{"formula": "6H-ZnS", "case": "under 1.5 GPa", "xc": "GGA-PBEsol", "frequency of the lowest Γ-point optical mode (negative values denote imaginary frequencies) [cm⁻¹]": 41.53, "ε∞ (isotropic average)": 6.075, "static refractive index n(0) averaged over directions": 2.465, "birefringence (ne − no)": 0.010, "experiment": "ZnS (phase not stated) at ambient pressure: refractive index 2.356 (298 K); ZnS (sphalerite, F-43m) at ambient pressure: electronic permittivity 5.2; ZnS (wurtzite, P63mc) at ambient pressure: size of the birefringence 0.004 (single crystal, at 1400 nm)"}
{"formula": "Gd₆IrO₁₂", "sg": "R3̄, #148", "xc": "r²SCAN", "absolute local spin moment on Gd including SOC [μ_B]": 6.80, "absolute local spin moment on Ir including SOC [μ_B]": 1.14}
{"formula": "TaNb₃CN₃", "sg": "P4mm, #99", "xc": "vdW-DF3-opt2", "DOS within ~0.2 eV of EF [states/eV per atom]": 0.412}
{"formula": "Mn6O7F5", "sg": "Cm", "xc": "r²SCAN+U", "net spin moment [μB/atom]": 0.00}
{"formula": "V2CrB5", "sg": "Cmcm", "xc": "r²SCAN", "net spin moment [μB/atom]": 0.00}
{"formula": "CsK₂ScF₆", "sg": "P2₁/c, #14", "xc": "r²SCAN", "magnitude of the K quadrupole coupling constant [MHz]": 2.70, "highest NQR transition frequency for K [MHz]": 1.48, "electric field gradient Vzz at Sc [×10²¹ V/m²]": -1.25, "η of the EFG at Sc": 0.55, "magnitude of the Sc quadrupole coupling constant [MHz]": 6.64, "highest NQR transition frequency for Sc [MHz]": 1.38}
{"formula": "Cu₂HgSnSe₂S₂", "sg": "Fmm2, #42", "xc": "r²SCAN", "E_above_hull [meV/atom]": 25, "E_coh per atom [eV atom⁻¹]": 3.16, "density [g/cm^3]": 6.05, "formation energy with SOC [eV atom⁻¹]": -0.355}
{"formula": "YCuS₂", "sg": "R3̄m, #166", "xc": "HSE", "atomic volume [Å3/atom]": 25.5, "experiment": "YCuS2 (Pnma): volume 21.06 Å³/atom (diffraction)"}
{"formula": "CaBi₂Ta₂O₉", "sg": "Cmc2₁, #36", "xc": "r²SCAN", "heat of formation [eV atom⁻¹]": -2.61}
{"formula": "Sb₂S₃", "sg": "C2/m, #12", "xc": "r²SCAN+rVV10", "valence-band hole effective mass at an angle of 38° to c [m_e]": 0.55, "mh* along b [m_e]": 1.0, "hole effective mass at 38° from the normal to the bc plane [m_e]": 3.3}
{"formula": "CaSc2Se3", "sg": "Immm", "xc": "r²SCAN", "ρ × λ (worst axis) [×10⁻¹⁶ Ω m²]": 20.1}
{"formula": "ordered Mg₀.₂Cd₀.₄Zn₀.₄S", "sg": "Imm2, #44", "case": "(100) surface, slab thickness = 7.9 Å", "xc": "HISS+SOC", "remark": "doubtful: it includes the strain energy of another functional's geometry", "surface energy [J m⁻²]": 0.50}